## Hf2AgZn3 (Fmmm)
DFT-r2SCAN results
shortest Zn–Zn distance: 2.50 Å
minimum silver–zinc bond distance d_min: 2.59 Å
minimum hafnium–zinc bond distance d_min: 2.93 Å
minimum hafnium–silver bond distance d_min: 2.96 Å

## 1T-HfS2
r2SCAN+rVV10 results
incompressibility: 39 GPa
experiment: bulk modulus 31.9 GPa

## Ag2 F5 O1 P1 (Imm2, orthorhombic)
DFT-HSE06 results
calculated energy band gap: 3.77 eV

## Br7 Cs2 Ge2 Rb1 (C2/m, monoclinic), Ga substitutional on Ge, in equilibrium with the phases into which the crystal would decompose
r2SCAN+rVV10 with HSE06 band edges results
energy of formation for net charge +1 with the electron chemical potential at the VBM: 0.59 eV
energy of formation for net charge 0 with the electron chemical potential at the VBM: 0.80 eV
energy of formation for net charge -1 with the electron chemical potential at the VBM: 1.69 eV

## K1 P1 Zn1 (P63/mmc, hexagonal), at 300 K
DFT-r2SCAN results
lattice thermal conductivity (kL): 6.4 W/(m K)
isotopically pure κph: 6.7 W/(m K)
polycrystalline lattice thermal conductivity (100 nm grain size): 4.7 W/(m K)
lattice thermal diffusivity: 4.0 mm²/s
isochoric heat capacity Cv: 1.60 MJ/(m³ K)
heat-capacity-weighted anharmonic linewidth-to-frequency ratio in percent: 0.96

## Al3 Mn1 Th2 (P63/mmc, hexagonal), (11-20) surface
DFT-r2SCAN results
surface formation energy: 1.48 J m⁻²

## diamond-cubic Ge, C on a lattice site paired with the Li interstitial
DFT-r2SCAN results
remark: the host may rearrange around C_Ge–Li_i(-1); at or just beyond a band edge in HSE06
(-/+) transition level above the valence band: 0.67 eV

## Cu1 Mg1 O4 V1 (Cmcm, orthorhombic), vacant Cu site
r2SCAN with HSE06 band edges results
remark: further charges may be stable
emission FWHM at 300 K for electron capture in charge state 0: 0.37 eV

## C4 O2 Ti9 (P-3c1, trigonal)
DFT-r2SCAN results
mean Ti Bader volume: 10.9 Å3
mean C Bader volume: 13.9 Å3
mean O Bader volume: 10.3 Å3

## BaSnO3/LaAl0.5Lu0.5O3 heterojunction, pseudomorphic on NdScO3(001)
a dielectric-dependent hybrid + SOC results
valence band offset (BaSnO3 relative to LaAl0.5Lu0.5O3): -0.815 eV
calculated band gap Eg of BaSnO3: 3.632 eV
calculated band gap Eg of LaAl0.5Lu0.5O3: 6.441 eV

## La2C3 (I-43d), (100) surface, ending in La2C over La2C
DFT-r2SCAN results
work function Φ: 2.48 eV

## Eu5 F1 O12 Si3 (P-1, triclinic)
DFT-r2SCAN results
mean atomic volume: 13.4 Å^3/atom
experiment: Eu5 F1 O12 Si3 (P63/m): volume 13.24 Å³/atom (diffraction)

## AgIn3P2Te2 (P-4m2), electrons
r2SCAN + SOC results
remark: The undoped crystal's own electrons and holes change the coefficient by 10 μV/K or more up to 10¹⁸ per cm³ at 600 K and up to 10¹⁹ at 900 K, and the second set's often at heavier doping and lower temperature too. Those values hang on the gap, and on giving electrons and holes the same relaxation time. r2SCAN usually makes a gap too narrow. HSE06 gives these bands a gap of 0.60 eV
thermopower S with 1e+18 carriers/cm³ at 600 K: -187 uV/K
thermopower S with 1e+19 carriers/cm³ at 600 K: -100 uV/K

## ScSb on Ge(001)
DFT-r2SCAN results
interfacial energy: 0.23 J m⁻²

## Ba20 Ir1 O48 Ru11 (Pm, monoclinic)
DFT-r2SCAN results
energy above the convex hull: 0.0 meV atom⁻¹
cohesive energy (E_coh): 5.38 eV/atom
theoretical density: 6.30 g/cm3
heat of formation with spin-orbit effects included: -2.216 eV/atom

## Sc10As3P3 (P-62m)
DFT-r2SCAN results
mean atomic volume: 18.7 Å^3/atom

## Cl2 Hg1 O2 Pb1 Sr1 (Cm, monoclinic), on the lattice of BaPbHgO2Cl2
DD-RSH-CAM results
calculated min. direct gap: 5.312 eV

## Li2HgSBr2 (Cmc21), (100) surface
r2SCAN+rVV10 results
remark: from the mean of two faces 0.3 eV apart; about 0.4 eV more on a face of like energy
CBM depth below vacuum (semi-local functional): 2.96 eV
surface semi-local DFT ionization potential (IP): 6.77 eV

## Be2 Mg1 Se1 Te2 (P3m1, trigonal)
r2SCAN+rVV10 results
theoretical density: 4.40 g/cm3
formation energy with respect to competing phases: 40 meV atom⁻¹
cohesive energy (E_coh): 3.65 eV/atom

## NpSb (P4/mmm)
r2SCAN+rVV10 results
magnetic moment at the Np site: 4.06 μ_B
magnetic moment at the Sb site: -0.13 μ_B
experiment: NpSb (Fm-3m): ordered moment 2.5 μB (for Np, 4.2 K)

## Al4 Ge1 O8 (C2/m, monoclinic), at 600 K
DFT-r2SCAN results
frequency below which phonons contribute 50% of κL in 100 nm grains: 180 1/cm
frequency below which phonons contribute 90% of κL in 100 nm grains: 435 1/cm

## Ag2 Hg1 S4 Si1 (Pmn21, orthorhombic), p-type carriers
r2SCAN + SOC results
remark: The undoped crystal's own electrons and holes change the coefficient by 10 μV/K or more up to 10¹⁸ per cm³ at 900 K, and the second set's often at heavier doping and lower temperature too. Those values hang on the gap, and on giving electrons and holes the same relaxation time. r2SCAN usually makes a gap too narrow. HSE06 gives these bands a gap of 1.65 eV
thermopower S with 1e+18 carriers/cm³ at 900 K: 547 uV/K
thermopower S with 1e+19 carriers/cm³ at 900 K: 484 uV/K
thermopower S with 1e+20 carriers/cm³ at 900 K: 292 uV/K
thermopower S with 1e+21 carriers/cm³ at 900 K: 128 uV/K

## Ge1 Mo1 O2 (C2/m, monoclinic)
DFT (LDA) results
calculated energy band gap: 0.00 eV

## As2 Ni1 O6 (P-31m, trigonal), at 300 K
r2SCAN+U results
lattice thermal conductivity (kL): 22 W/(m K)
isotopically pure κph: 23 W/(m K)
polycrystalline lattice thermal conductivity (100 nm grain size): 13 W/(m K)
lattice thermal diffusivity: 7.8 mm²/s
isochoric heat capacity Cv: 2.88 MJ/(m³ K)
heat-capacity-weighted anharmonic linewidth-to-frequency ratio in percent: 0.84

## Au1 Mg4 Pd5 (P4/mmm, tetragonal), (110) surface, 9.1 Å film
DFT-HSE06 results
remark: doubtful: it includes the strain energy of another functional's geometry
surface formation energy: 1.10 J m⁻²

## RbPd(SO4)2 (C2/m)
DFT-r2SCAN results
electron effective mass: 2.20 m0

## film of cubic LaPt2(111) on monoclinic MgV2O6(001)
r2SCAN+rVV10 results
closest atomic contact across the interface: 2.27 Å
interface dipole barrier: -1.15 eV

## Rh2SeSCl2 (Cm)
r2SCAN+rVV10 results
area-normalized exfoliation energy: 18.7 meV/Å^2
layer exfoliation energy (ΔE_exf): 68 meV atom⁻¹
E_exf (lower-energy stacking): 19.0 meV/Å^2
electrostatic potential step across the monolayer: 0.47 eV
out-of-plane distance between a layer's outermost nuclei: 2.80 Å

## C2 V3 (Cmcm, orthorhombic)
DFT-r2SCAN results
density of states at the Fermi level: 0.45 per eV per atom

## Cs1 O5 Rb1 Sb2 (P1, triclinic)
DFT-HSE06 results
calculated energy band gap: 4.52 eV

## Ga3AlSb4 (P-43m)
r2SCAN+rVV10 results
magnetic moment per atom: 0.00 μB per atom

## Cl8 Li2 Mo1 Pb1 (P-1, triclinic)
DFT-HSE06 results
maximum magnitude of the atomic-sphere moment μ(Mo): 1.38 μ_B